First-principles data

Compound, Space group, Case, lab value, Theory, Remark, Result
lanthanum hexaboride (LaB₆), "Pm3̄m, #221", -, -, DFT-PBE, -, magnetic moment per atom 0.00 Bohr magnetons per atom
Ba₃Dy₂O₃(BO₃)₂, "P6₃/mmc, #194", -, -, DFT-r2SCAN, 4f moments left out, magnetic moment per atom 0.00 Bohr magnetons per atom
antimony sulfoiodide (SbSI), "C2/m, #12", -, "SbSI (phase not stated): refractive index 3.2 (single crystal, middle principal value, typical value)", "r²SCAN+rVV10 with independent particles and r²SCAN+rVV10's gap, at long wavelengths", -, static birefringence Δn (IPA) 0.797; static refractive index in the independent-particle approximation 3.20
ScInAlN₃, "P3m1, #156", -, -, DFT (LDA), -, lowest zone-center optical phonon frequency (negative if imaginary) 135.2 cm^-1; ε∞ (isotropic average) 8.077; orientationally averaged refractive index in the long-wavelength limit 2.842; birefringence (ne − no) -0.016
Re2SSe3, P3m1, -, -, PBE+D3(BJ), -, density 9.664 g/cc; average nearest-neighbor distance 2.485 angstrom; lattice constant a 3.164 angstrom; c lattice constant 25.42 angstrom; mean Re-site bond distance (CN = 6) 2.504 angstrom
manganese(II) sulfide (MnS), "P6₃/mmc, #194", -, MnS (F-43m): volume 21.95 Å³/atom (diffraction), r²SCAN+rVV10, -, mean atomic volume 16.9 A^3/atom
ZnBe₂Cl₆, "I4̄2d, #122", -, -, DFT-PBE, -, E_f -1.36 eV atom⁻¹
LaCoMnO6, P312, -, -, r²SCAN+U, -, mean atomic volume 12.0 A^3/atom
carbon (C), "R3̄m, #166", -, "C (diamond, Fd-3m): band gap 5.4 eV (298 K)", PW91, -, calculated E_gap 0.00 eV
ScZr₂Ru₂Cu, "P3̄m1, #164", -, -, DFT-PBE, -, density 7.90 g/cc; energy relative to the most stable decomposition products 24 meV atom⁻¹; cohesive energy 6.10 eV atom⁻¹; electronic density of states at the Fermi level N(EF) 0.52 per eV per atom
boron phosphide (BP), "P6̄m2, #187", -, BP (F-43m): volume 11.68 Å³/atom (diffraction), DFT-PBE, -, mean atomic volume 10.5 A^3/atom
Ba₂SrF₆, "P6̄2m, #189", -, -, DFT-r2SCAN, -, E_f -4.18 eV atom⁻¹
yttrium diboride (YB₂), "P6/mmm, #191", same cell size and shape as ScB₂, -, DFT-PBE, -, density of electronic states g(E) within roughly 0.2 eV on either side of the Fermi level 0.394 states/eV per atom; average vF 5.266 10⁵ m/s
Ba₂CrOsO₆, "P6₃mc, #186", -, -, PBE+U, -, largest site-resolved magnetic moment 2.28 μB; spontaneous magnetization 0.00 T
PbCl2-type stannous chloride, -, -, -, the Bethe-Salpeter equation (on r²SCAN's bands), -, total oscillator strength f_tot of the first bright exciton 1.24 per nm³; ΔEST 395.5 meV; oscillator strength of the first bright exciton along its strongest polarization direction 3.7 per nm³; S1 exciton binding energy (BSE) 0.519 eV; E(first bright exciton) − E(S1) 106 meV
Al₂Cr₂S₅, "P1, #1", element: Cr, -, r²SCAN+U (U by linear response), -, electronic band gap from r²SCAN with its own on-site U and no intersite V 1.46 eV